DFT results

When palladosilicide (Pd<sub>2</sub>Si) is calculated with DFT-PBEsol, the volume is 13.9 Å³ per atom. In experiments on Pd2Si (P-62m), the volume is 13.94 Å³/atom (diffraction).
When CoIrO<sub>4</sub> [Cmmm] is calculated with DFT (r2SCAN), the volume is 9.6 Å³ per atom.
We ran hybrid DFT (HSE06) on Co<sub>2</sub>Pt<sub>2</sub>Ni<sub>3</sub> [C2/m] (+0.8% uniaxial strain along [010]) (remark: doubtful: it relaxed to a cell whose proportions differ from the given one's by over 8%) and found that its volume is 13.0 Å³ per atom.
When HfRhP [Pnma] is calculated with DFT (r2SCAN), the volume is 14.9 Å³ per atom.